Simulation summary

monoclinic Ho3Co2Zn4 (C2/m, monoclinic)
functional: r2SCAN
volume: 19 Å3/atom

tetragonal Pb3Ga2O6 (I4/mmm, tetragonal)
functional: r2SCAN
volume: 14 Å3/atom

L10 FePt (P4/mmm), +2% uniaxial strain along [100]
functional: r2SCAN
volume: 14 Å3/atom
experiment: unstrained FePt (P4/mmm): volume 13.80 Å³/atom (diffraction)

monoclinic Li3CeNp2Se6 (C2/m, monoclinic)
functional: r2SCAN
volume: 25 Å3/atom

orthorhombic SrHf2N3 (Immm, orthorhombic)
functional: r2SCAN
volume: 13 Å3/atom

Ti6TaBi (Amm2)
functional: r2SCAN
volume: 18 Å3/atom

orthorhombic Na2AuAs (Cmcm, orthorhombic)
functional: r2SCAN
volume: 22 Å3/atom

rhombohedral Cs2NaGaF6 (R-3m, rhombohedral)
functional: r2SCAN
volume: 17 Å3/atom

Ba2Ag5Al3 (Ibam)
functional: r2SCAN
volume: 24 Å3/atom

tetragonal TaPd6Sb (P4/mmm, tetragonal)
functional: r2SCAN
volume: 16 Å3/atom

rhombohedral ScAuTe2 (R-3m, rhombohedral)
functional: r2SCAN
volume: 33 Å3/atom

La2Pt3NiIn2 (P3m1)
functional: r2SCAN
volume: 22 Å3/atom